Task: estimate the GGA-PBEsol result for rhombohedral GaIn4As3Sb2 (R3m, rhombohedral).
Answer: cell volume per atom 29.5 Å³ per atom

Task: estimate the GGA-PBE result for orthorhombic MoPt (Pmma, orthorhombic).
Answer: cell volume per atom 15.4 Å³ per atom

Q: What does HSE06 give for monoclinic Ni2Pt2Al (C2/m, monoclinic)?
A: The cell volume per atom is 13.0 Å³ per atom.

Task: estimate the HSE06 result for orthorhombic lithium metasilicate (Cmc21, orthorhombic).
Answer: cell volume per atom 9.8 Å³ per atom
Experimentally, it has a volume of 9.83 Å³/atom (298 K, diffraction).

Q: What does r2SCAN+rVV10 give for cubic Hg3CdTe4 (P-43m, cubic)?
A: The cell volume per atom is 34.7 Å³ per atom.

Task: estimate the AM05 result for pyrite-type osmium diselenide.
Answer: cell volume per atom 17.4 Å³ per atom
When OsSe2 (Pa-3) is measured, the volume is 17.52 Å³/atom (diffraction).

Task: estimate the r²SCAN result for hexagonal Y3Ir2AuIn3 (P-62m, hexagonal).
Answer: cell volume per atom 21.7 Å³ per atom

Task: estimate the PET-OMAD-S+D3(BJ) (machine-learned potential) result for monoclinic LiYBr4 (P2/m, monoclinic) (-1% uniaxial strain parallel to [010]).
Answer: cell volume per atom 26.7 Å³ per atom

Task: estimate the r2SCAN+rVV10 result for monoclinic Au2In2Se3S (C2, monoclinic).
Answer: cell volume per atom 25.9 Å³ per atom

Task: estimate the r²SCAN result for K2In2RuO6 (C2/m).
Answer: cell volume per atom 15.0 Å³ per atom

Task: estimate the r²SCAN result for orthorhombic Hf11Ru (Immm, orthorhombic) (ε_biax = -3.6% in the (010) plane).
Answer: cell volume per atom 20.8 Å³ per atom

Task: estimate the HSE06 result for orthorhombic CuNi3O4 (Cmmm, orthorhombic).
Answer: cell volume per atom 9.3 Å³ per atom